Ti₄VN (Cmc2₁)
functional: r2SCAN + spin-orbit coupling
MCA constant: 0.032 MJ/m³
magnetic anisotropy ΔE: 0.017 meV per magnetic atom
total spin magnetisation (μ₀M_spin): 0.14 T

V2RhPt5 (Pbam)
functional: r²SCAN
shortest V–Pt bond length: 2.70 Å
shortest V–Rh bond length: 2.70 Å
NN Pt–Pt separation: 2.73 Å

PdHg (101) with a Li (100) overlayer, lattice match 3
functional: r2SCAN+rVV10
work of separation: 1.71 J m⁻²
shortest interatomic distance across the interface: 2.46 Å
contact potential difference (CPD): -1.73 eV

CrMn₃Ir₁₂ (P4/mmm)
functional: r2SCAN + spin-orbit coupling
μ_orb of Cr (spins ∥ c): 0.066 μB
m_orb(Cr) for M ∥ [110]: 0.081 μB

TaNb₂Ir (P4₂/mmc), neutral point defect Ir_Ta, 32-atom simulation cell, with respect to the elemental phases
functional: HSE
remark: doubtful: it includes the strain energy of another functional's geometry
ΔEf: 0.09 eV

Ta₂WCo (Fm3̄m)
functional: HSE
DOS within ~0.2 eV of EF: 0.442 states/eV per atom
near-EF spin polarization: 47.46 %
Voigt–Reuss–Hill shear modulus: 108.8 GPa
E_Hill: 280.8 GPa
elastic stiffness c11: 365.1 GPa
elastic stiffness c12: 151.7 GPa

K2LiNpS4 (P2/m)
functional: r²SCAN
centroid of the occupied S 3p PDOS (E_VBM = 0): -1.85 eV

ZrTaSe₄ (P2/m)
functional: r2SCAN+rVV10
layer strain upon isolation from the bulk: 0.0 %
bulk interlayer spacing: 6.23 Å
min. interlayer contact length: 3.62 Å

Cs₂(AsF₆)Cl (R3̄m)
functional: r²SCAN
formation energy: -2.56 eV/atom

NaDySe₂ (R3̄m), point defect V_Dy, defect formation energy minimized over growth conditions
functional: r2SCAN+rVV10 with HSE06 band edges
remark: further charges may be stable
defect formation energy at mid-gap: 1.56 eV

C₉H₁₁Cu₂N₁₅ (P1̄)
functional: r2SCAN+rVV10
Cu 3d orbital occupancy per atom: 9.3
centroid of the occupied Cu 3d PDOS (E_VBM = 0): -2.31 eV
C 2p orbital occupancy per atom: 2.7
centroid of the occupied C 2p PDOS (E_VBM = 0): -5.35 eV
N 2p orbital occupancy per atom: 3.4
centroid of the occupied N 2p PDOS (E_VBM = 0): -5.13 eV

kyanite (Al₂SiO₅)
functional: PET-OMAD-S (machine-learned potential)
volume per atom: 9.3 Å3/atom
experimental value: volume 9.17 Å³/atom (298 K, diffraction)

CsAcF₄ (P4/mmm), +2% [001] uniaxial strain
functional: PBEsol+SOC
volume per atom: 20.8 Å3/atom

AgZnGaF₆ (P3̄1c)
functional: r²SCAN
rate of change of the band gap with pressure: -70.8 meV/GPa
calculated slope of Eg versus the natural logarithm of volume: 3.45 eV
calculated volume deformation potential of the minimum direct band gap: 3.45 eV
K: 48.7 GPa

Cs₂B₁₂H₁₂ (Fm3̄)
functional: r²SCAN
Cs-projected ⟨ωph⟩: 54 1/cm
B-projected ⟨ωph⟩: 719 1/cm
H-projected ⟨ωph⟩: 1372 1/cm

SrVNO2 (Ima2)
functional: PET-OMAD-S (machine-learned potential)
Voigt–Reuss–Hill shear modulus: 62.65 GPa
E_Hill: 159.5 GPa
Poisson's ratio (Hill): 0.273
vL (polycrystal): 6.178 km s⁻¹
transverse sound velocity vt of the polycrystalline aggregate: 3.453 km s⁻¹
θD from elastic constants: 504.6 K

α-Zn₂V₂O₇
functional: r2SCAN shifted to the HSE06 gap
zero-frequency electronic refractive index: 2.05
ion-clamped dielectric constant: 4.19
refractive index at a wavelength of 589 nm: 2.12
static electronic birefringence: 0.124
double refraction for 589 nm light: 0.136
Abbe coefficient: 20

Ba6Ag2N (P21/c), (010) surface, ending in Ba over Ba
functional: r²SCAN
vacuum work function: 2.41 eV

MgTeMoO₆ (P2₁2₁2)
functional: HISS+SOC
calculated lowest direct band-gap energy E_dir: 4.791 eV
hole eff. mass (directional harmonic avg.): 2.886 m_e

Ni5Rh2Cu (I4/mmm)
functional: r²SCAN
site-projected magnetic moment of Rh: 0.89 μB
site-projected magnetic moment of Cu: 0.04 μB

Hf₃NbO (Pm3̄m)
functional: r²SCAN
elastic stiffness C11: 233 GPa
elastic stiffness C12: 127 GPa
elastic stiffness C44: 106 GPa

LaYGeSe (R3m)
functional: r2SCAN+rVV10
elastic stiffness C11: 115 GPa
elastic stiffness C12: 38.6 GPa
elastic stiffness C13: 46.6 GPa
elastic stiffness C33: 108 GPa
elastic stiffness C44: 55.5 GPa
elastic stiffness C14: 17.3 GPa

TiMoN2 (P63/mmc), (10-11) surface
functional: r²SCAN
vacuum work function: 2.90 eV

AcRh₃Sn₂ (P6/mmm)
functional: r²SCAN
450 nm reflectance: 45 %
550 nm reflectance: 52 %
633 nm reflectance: 66 %
650 nm reflectance: 65 %